Simulation summary

HSEsol run on CaYIr2Ga (010) [Imm2], 8.6 Å thick layer (remark: doubtful) finished: work function φ = 3.45 eV
r2SCAN+rVV10 run on Ccce AuSn4(001)/Fm-3m CaF2(111) interface (remark: this method failed a lab check: work of separation) finished: work of separation W_sep = 0.22 J/m^2
r2SCAN+rVV10 with HSE06 band edges run on P6_3/mmc MoS2(0001)/P4_2/nmc HfO2(101) heterojunction finished: Ev(MoS2) - Ev(HfO2) = 2.71 eV, Ec(MoS2) - Ec(HfO2) = -2.15 eV [measured: the interface of HfO2 with MoS2: conduction band offset 1.52 eV (HfO2's edge is the higher, monolayer MoS2)]
r2SCAN meta-GGA run on C18H12N2O2Pt [P2_1/c] finished: r²SCAN bandgap excluding SOC = 1.55 eV
r2SCAN meta-GGA run on SnSi2O6 [C2/c] finished: calculated lowest direct bandgap = 4.18 eV, calculated Eg (with SOC) = 4.12 eV
r2SCAN+rVV10 run on Ca3Se2S [P-3m1], temp. 600 K finished: phonon frequency at which cumulative κ_lat reaches 50% of the total = 79 cm^-1, phonon frequency at which cumulative κ_lat reaches 90% of the total = 152 cm^-1
r2SCAN+U run on BaCuRuO5 [C2/c] finished: E_f = -1.51 eV per atom
r2SCAN meta-GGA run on MgSiO3 post-perovskite [Cmcm], at 300 K finished: phonon thermal conductivity in the a direction inside one 100 nm grain = 20 W m-1 K-1, intragrain lattice thermal conductivity along b for a grain size of 100 nm = 5.7 W m-1 K-1, lattice thermal conductivity κL of an individual 100 nm crystallite along the c axis = 12 W m-1 K-1
DFT (PBEsol) run on UCo2P2 [P4/nmm] finished: E_f = -0.89 eV per atom
r2SCAN meta-GGA run on La3Ir2Si4 [C2/m] finished: 3p-projected electron count per Si site in the occupied bands = 2.7, centre of gravity of the occupied Si 3p states with respect to the Fermi energy = -3.22 eV
r2SCAN with spin–orbit coupling run on Ca4Sb2S [I-42d] finished: intrinsic σ/τ at 900 K = 0.0019 ×10¹⁸ per Ω m s
r2SCAN meta-GGA run on Ni4CuZn3 [R-3m] finished: ωp = 5.17 eV, root-mean-square Fermi velocity = 4.41 ×10⁵ m/s, ρλ = 10.1 ×10⁻¹⁶ Ω m², lowest free-carrier plasma energy = 5.15 eV, ħω_p (max) = 5.19 eV, resistivity–mean free path product along the best axis = 9.98 ×10⁻¹⁶ Ω m²
r2SCAN+rVV10 with HSE06 band edges run on Fm-3m LuS(100)/Pm-3m SrTiO3(100) contact (remark: this method failed a lab check: a barrier's change between two metals on one substrate) finished: φBn = 0.03 eV, φBp = 3.30 eV
r2SCAN meta-GGA run on Sc3Co4Pd2In3 [P-3m1], (01-14) surface finished: work function φ = 4.16 eV
the study of adsorption in HSE06+D4 (starting from r2SCAN's structures) run on PdCu6 [R-3m], (10-17) surface finished: energy change on hydrogen adsorption using the HSE06 hybrid functional with Grimme's D4 dispersion = -0.40 eV, CO adsorption energy (HSE06+D4) = -1.41 eV, E_ads(H) − E_ads(CO) (HSE06+D4) = 1.02 eV
r2SCAN with HSE06 band edges run on CaTi2O5 [Pbam], H interstitial, Δμ at the growth limit of lowest defect ΔHf finished: ΔHf (EF = E_VBM + Eg/2) = 0.21 eV
SevenNet-0 (machine-learned potential) run on Mg2Mn5Se2Te5 [R3m] (remark: not the ground state; without LO-TO splitting) finished: highest Γ-point phonon frequency = 272 cm^-1
r2SCAN meta-GGA run on Y5Mg4Al4 [I4/m] finished: real relative permittivity (n² − k²) at 633 nm = -3.6, imaginary relative permittivity (2nk) at 633 nm = 15
r2SCAN meta-GGA run on LaTa2O5N [Pc] finished: valence-band separation Ev1 − Ev2 = 0.01 eV
r2SCAN meta-GGA run on AgIr(SO4)2 [C2/m] finished: Ag-site Vzz = -5.34 ×10²¹ V/m², asymmetry parameter η of the Ag EFG tensor = 0.38, S-site Vzz = -3.26 ×10²¹ V/m², magnitude of e²qQ/h at the S site = 5.47 MHz, highest-frequency S NQR line = 2.75 MHz
DD-PBE0 run on CaSnO2S [P4mm] finished: calculated energy band gap = 1.97 eV
r2SCAN meta-GGA run on Th2RuAl3 [P63/mmc] finished: theoretical density = 8.82 g/cc, decomposition energy ΔEd (compound minus competing phases) = 51 meV atom⁻¹, cohesive energy = 5.36 eV per atom, Fermi-level density of states = 0.65 per eV per atom
DFT (PBEsol) run on bismuth niobate [Cmc2_1], +1.5% axial strain in the [010] direction finished: calculated minimum direct band gap = 2.770 eV [measured: unstrained BiNbO4 (P-1): band gap 3.36 eV (powder, diffuse reflectance)]
r2SCAN meta-GGA run on Y4InSnN2 [P-6m2] finished: ρλ figure of merit along the worst transport axis = 129 ×10⁻¹⁶ Ω m²